Q: What does GGA-PBEsol give for MgPbSn₂Te₄ (P2/m)?
A: The frequency of the lowest Γ-point optical mode (negative values denote imaginary frequencies) is 30.65 1/cm, the linear CTE α_avg (300 K) is 19.91 ×10⁻⁶ K⁻¹, the Gruneisen gamma at 300 K is 2.111, the constant-pressure heat capacity (Cp) at 300 K is 203.60 J/(mol K) and the S(298.15 K) is 392.80 J/(mol K).

Q: What does PET-OMAD-S (machine-learned potential) give for cadmium diphosphide (CdP2) (I4₁22)?
A: The frequency of the lowest Γ-point optical mode (negative values denote imaginary frequencies) is 66.64 1/cm, the linear CTE α_avg (300 K) is 6.994 ×10⁻⁶ K⁻¹, the Gruneisen gamma at 300 K is 0.615, the constant-pressure heat capacity (Cp) at 300 K is 66.51 J/(mol K) and the S(298.15 K) is 92.37 J/(mol K).
Experiment gives CdP2 (P43212) a heat capacity of 68.19 J/(mol K) (300 K).

Task: estimate the GGA-PBEsol result for A7 P (R-3m).
Answer: frequency of the lowest Γ-point optical mode (negative values denote imaginary frequencies) 253.6 1/cm, linear CTE α_avg (300 K) 11.98 ×10⁻⁶ K⁻¹, Gruneisen gamma at 300 K 0.909, constant-pressure heat capacity (Cp) at 300 K 22.12 J/(mol K) and S(298.15 K) 22.66 J/(mol K)
Measurements on P (complex cubic, I-43m) find a linear thermal expansion coefficient of 125 10⁻⁶/K (293 K). Measurements on P (phase not stated) find a standard entropy of 5.45 cal/(mol K) (form listed as P, not P4). Measurements on P (white phosphorus, I-43m) find a Grüneisen parameter of 1.28 (derived from expansion, compressibility and heat capacity). Measurements on P (α, white, I-43m) find a heat capacity of 23.84 J/(mol K) (298.15 K).

Task: estimate the PET-OMAD-S (machine-learned potential) result for Al5P2As2Sb (Imm2).
Answer: frequency of the lowest Γ-point optical mode (negative values denote imaginary frequencies) 60.05 1/cm, linear CTE α_avg (300 K) 2.603 ×10⁻⁶ K⁻¹, Gruneisen gamma at 300 K 0.344, constant-pressure heat capacity (Cp) at 300 K 217.9 J/(mol K) and S(298.15 K) 274.6 J/(mol K)

Task: estimate the GGA-PBEsol result for In₃NPAs (Imm2).
Answer: frequency of the lowest Γ-point optical mode (negative values denote imaginary frequencies) 46.28 1/cm, linear CTE α_avg (300 K) 4.145 ×10⁻⁶ K⁻¹, Gruneisen gamma at 300 K 0.573, constant-pressure heat capacity (Cp) at 300 K 135.18 J/(mol K) and S(298.15 K) 196.98 J/(mol K)

Q: What does PET-OMAD-S (machine-learned potential) give for quartz (silica) (SiO2) (P3₂21)?
A: The frequency of the lowest Γ-point optical mode (negative values denote imaginary frequencies) is 123.2 1/cm, the linear CTE α_avg (300 K) is 5.536 ×10⁻⁶ K⁻¹, the α_⊥c(300 K) is 4.587 ×10⁻⁶ K⁻¹, the linear thermal expansivity along c at 300 K is 7.434 ×10⁻⁶ K⁻¹, the Gruneisen gamma at 300 K is 0.286 and the constant-pressure heat capacity (Cp) at 300 K is 45.69 J/(mol K).
Experimentally, it has a linear thermal expansion coefficient of 14 10⁻⁶/K (quartz, 293 to 473 K), a linear thermal expansion coefficient of 14 10⁻⁶/K (quartz, in the basal plane, typical value), a linear thermal expansion coefficient of 7.5 10⁻⁶/K (along c, 298.15 K, fit to critically evaluated published measurements), a Grüneisen parameter of 0.71 (quartz, 298 K) and a heat capacity of 44.4 J/(mol K) (298.15 K, evaluated compilation).

Task: estimate the PET-OMAD-S (machine-learned potential) result for tantalum pentoxide (Ta2O5) (Cmmm) (at 3 GPa).
Answer: frequency of the lowest Γ-point optical mode (negative values denote imaginary frequencies) 23.88 1/cm, linear CTE α_avg (300 K) -1.880 ×10⁻⁶ K⁻¹, Gruneisen gamma at 300 K -0.568, constant-pressure heat capacity (Cp) at 300 K 133.00 J/(mol K) and S(298.15 K) 145.67 J/(mol K)
Experimentally, Ta2O5 (phase not stated) at ambient pressure has a linear thermal expansion coefficient of 3.6 10⁻⁶/K, a heat capacity of 135.1 J/(mol K) (298 K) and a standard entropy of 34.2 cal/(mol K) (298 K).

Q: What does r²SCAN give for Ta₂MoSi₆ (C222)?
A: The frequency of the lowest Γ-point optical mode (negative values denote imaginary frequencies) is 133.6 1/cm, the linear CTE α_avg (300 K) is 6.977 ×10⁻⁶ K⁻¹, the Gruneisen gamma at 300 K is 1.641, the constant-pressure heat capacity (Cp) at 300 K is 197.46 J/(mol K) and the S(298.15 K) is 200.70 J/(mol K).

Q: What does r²SCAN give for SnHgS₂ (R3m)?
A: The frequency of the lowest Γ-point optical mode (negative values denote imaginary frequencies) is 17.20 1/cm, the linear CTE α_avg (300 K) is 8.956 ×10⁻⁶ K⁻¹, the α_⊥c(300 K) is 11.86 ×10⁻⁶ K⁻¹, the linear thermal expansivity along c at 300 K is 3.156 ×10⁻⁶ K⁻¹, the Gruneisen gamma at 300 K is 0.591 and the constant-pressure heat capacity (Cp) at 300 K is 95.92 J/(mol K).

Task: estimate the r²SCAN result for IrAl7 (Cmmm).
Answer: frequency of the lowest Γ-point optical mode (negative values denote imaginary frequencies) 102.7 1/cm, linear CTE α_avg (300 K) 14.18 ×10⁻⁶ K⁻¹, Gruneisen gamma at 300 K 2.196, constant-pressure heat capacity (Cp) at 300 K 184.56 J/(mol K) and S(298.15 K) 210.00 J/(mol K)

Q: What does PET-OMAD-S (machine-learned potential) give for MgBe2N2 (P-3m1)?
A: The frequency of the lowest Γ-point optical mode (negative values denote imaginary frequencies) is 325.2 1/cm, the linear CTE α_avg (300 K) is 7.162 ×10⁻⁶ K⁻¹, the α_⊥c(300 K) is 7.460 ×10⁻⁶ K⁻¹, the linear thermal expansivity along c at 300 K is 6.567 ×10⁻⁶ K⁻¹, the Gruneisen gamma at 300 K is 1.291 and the constant-pressure heat capacity (Cp) at 300 K is 72.90 J/(mol K).

Task: estimate the PET-OMAD-S (machine-learned potential) result for B20 CoSi (P213).
Answer: frequency of the lowest Γ-point optical mode (negative values denote imaginary frequencies) 186.3 1/cm, linear CTE α_avg (300 K) 8.796 ×10⁻⁶ K⁻¹, Gruneisen gamma at 300 K 1.790, constant-pressure heat capacity (Cp) at 300 K 43.00 J/(mol K) and S(298.15 K) 41.18 J/(mol K)
Experiment gives CoSi (P213) a linear thermal expansion coefficient of 10.4 10⁻⁶/K (300 K, dilatometry), a heat capacity of 10.6 cal/(mol K) (293 K) and a standard entropy of 10.3 cal/(mol K) (single crystal, 298 K).

Q: What does PET-OMAD-S (machine-learned potential) give for CuCdAlS3 (Cm)?
A: The frequency of the lowest Γ-point optical mode (negative values denote imaginary frequencies) is 57.87 1/cm, the linear CTE α_avg (300 K) is 6.127 ×10⁻⁶ K⁻¹, the Gruneisen gamma at 300 K is 0.751, the constant-pressure heat capacity (Cp) at 300 K is 133.98 J/(mol K) and the S(298.15 K) is 184.62 J/(mol K).

Q: What does r²SCAN give for tellurium (Te) (R3̄)?
A: The frequency of the lowest Γ-point optical mode (negative values denote imaginary frequencies) is 60.77 1/cm, the linear CTE α_avg (300 K) is 27.03 ×10⁻⁶ K⁻¹, the Gruneisen gamma at 300 K is 0.758, the constant-pressure heat capacity (Cp) at 300 K is 24.96 J/(mol K) and the S(298.15 K) is 50.31 J/(mol K).
As measured, Te (P3121) has a Grüneisen parameter of 1.28 (298 K). As measured, Te (hexagonal (trigonal symmetry), P3121) has a standard entropy of 11.88 cal/(mol K) (298 K). As measured, Te (hexagonal, P3121) has a linear thermal expansion coefficient of 16.8 10⁻⁶/K and a heat capacity of 25.6 J/(mol K) (298 K).

Task: estimate the r²SCAN result for AlSiP (R3m).
Answer: frequency of the lowest Γ-point optical mode (negative values denote imaginary frequencies) 98.83 1/cm, linear CTE α_avg (300 K) 3.406 ×10⁻⁶ K⁻¹, Gruneisen gamma at 300 K 0.566, constant-pressure heat capacity (Cp) at 300 K 60.93 J/(mol K) and S(298.15 K) 58.50 J/(mol K)

Q: What does GGA-PBEsol give for PdNiIn₂ (Fm3̄m)?
A: The frequency of the lowest Γ-point optical mode (negative values denote imaginary frequencies) is 97.49 1/cm, the linear CTE α_avg (300 K) is 18.67 ×10⁻⁶ K⁻¹, the Gruneisen gamma at 300 K is 3.048, the constant-pressure heat capacity (Cp) at 300 K is 103.12 J/(mol K) and the S(298.15 K) is 172.12 J/(mol K).